Calculated properties

- CsMgAgSe<sub>2</sub> (space group Cmme, no. 67), on the lattice of CsMgAgS2: r2SCAN calculated energy gap 2.5 eV
- Bi<sub>1.25</sub>Ir<sub>0.75</sub>Te<sub>3</sub> (space group R-3m, no. 166), statistically disordered mixed crystal: HSE06 calculated energy gap 0.6 eV
- BiGaO<sub>3</sub> (space group Cm, no. 8): HSEsol calculated energy gap 3.3 eV
- lead scandium niobate (space group C2/m, no. 12): r2SCAN calculated energy gap 2.7 eV [observed: Pb2ScNbO6 (alloy, Pm-3m): band gap 3.2 eV (optical absorption edge)]
- Ni<sub>6</sub>Zn<sub>5</sub>Ge (space group Immm, no. 71): r2SCAN calculated energy gap 0.0 eV
- LiCuSnS<sub>3</sub> (space group P2<sub>1</sub>/m, no. 11): HSE06 calculated energy gap 1.1 eV
- ScHf<sub>3</sub>Zr (space group Cm, no. 8): r2SCAN calculated energy gap 0.0 eV
- Mg<sub>5</sub>CdS<sub>6</sub> (space group C2/m, no. 12): DD-r2SCANH with spin-orbit coupling calculated energy gap 3.8 eV
- CaPb<sub>4</sub>Se<sub>5</sub> (space group I4/mmm, no. 139): HSE06 calculated energy gap 1.1 eV
- ZnHfN<sub>2</sub> (space group I4<sub>1</sub>/amd, no. 141): DD-r2SCANH calculated energy gap 2.1 eV
- Zr<sub>3</sub>SiSe (space group Cmcm, no. 63), +2.4% biaxial strain in the (001) plane, other dimensions held: HISS calculated energy gap 0.0 eV
- C<sub>6</sub>H<sub>8</sub>Be<sub>2</sub>F<sub>6</sub>N<sub>4</sub> (space group C2/c, no. 15): HSE06 calculated energy gap 4.8 eV
- Mg<sub>2</sub>ScTaO<sub>6</sub> (space group R3, no. 146), +0.75% biaxial strain in the (0001) plane: r2SCAN+rVV10 calculated energy gap 4.9 eV
- CdMg<sub>2</sub>Se<sub>2</sub>Te (space group Cmc2<sub>1</sub>, no. 36): HSE06 calculated energy gap 2.8 eV
- Sc<sub>3</sub>Ga<sub>5</sub>O<sub>12</sub> (space group Ia-3d, no. 230): G0W0 with spin-orbit coupling calculated energy gap 6.3 eV
- Ti<sub>4</sub>NbW<sub>3</sub>Cu<sub>4</sub> (space group Fmm2, no. 42): HSE12s calculated energy gap 0.0 eV
- CmVS<sub>3</sub> (space group Pnma, no. 62): r2SCAN calculated energy gap 0.3 eV
- TiPd<sub>2</sub> (space group I4/mmm, no. 139): OFR2 calculated energy gap 0.0 eV
- alpha-zinc diphosphide (space group P4<sub>3</sub>2<sub>1</sub>2, no. 96), +1.5% shear strain between [001] and [100]: HSE06 calculated energy gap 2.2 eV [observed: unstrained ZnP2 (P41212): band gap 2.21 eV (optical spectra)]
- Li<sub>4</sub>NI (space group Pbcm, no. 57): HSE06 calculated energy gap 2.8 eV
- Ag<sub>4</sub>SeF (space group P2<sub>1</sub>/m, no. 11): HSE06 calculated energy gap 0.0 eV
- Tl<sub>2</sub>TiBrCl<sub>5</sub> (space group I4mm, no. 107): HSE06 calculated energy gap 2.8 eV
- RbCu<sub>2</sub>S<sub>3</sub> (space group Cmcm, no. 63): r2SCAN calculated energy gap 0.0 eV
- scandium antimonide (space group P6<sub>3</sub>/mmc, no. 194), (11-20)-oriented surface, 8.2 Å film: HSE06 calculated energy gap 0.3 eV
- Sn<sub>5</sub>Ge<sub>2</sub>Si<sub>3</sub> (space group R3m, no. 160): OFR2 calculated energy gap 0.0 eV
- Ba<sub>3</sub>In<sub>2</sub>O<sub>5</sub>F<sub>2</sub> (space group I4/mmm, no. 139): GW (G₀W₀@r2SCAN) calculated energy gap 3.9 eV
- Ta<sub>3</sub>Nb<sub>5</sub> (space group P4/mmm, no. 123): r2SCAN+D3(BJ)-ATM calculated energy gap 0.0 eV
- Co<sub>4</sub>Si<sub>3</sub>Ge (space group Cm, no. 8): HSE06 calculated energy gap 0.0 eV
- zinc cyanamide (space group R-3m, no. 166): HSE06 calculated energy gap 3.4 eV [observed: ZnCN2 (I-42d): band gap 4.32 eV (indirect gap)]
- α-lithium oxide, on the r2SCAN structure: evGW0 calculated energy gap 8.6 eV [observed: band gap 8.0 eV (single crystal)]
- NbIrCoAl (space group F-43m, no. 216): MN12-SX (remark: doubtful) calculated energy gap 0.5 eV
- YAuO<sub>2</sub> (space group P6<sub>3</sub>/mmc, no. 194): LDA+U calculated energy gap 2.5 eV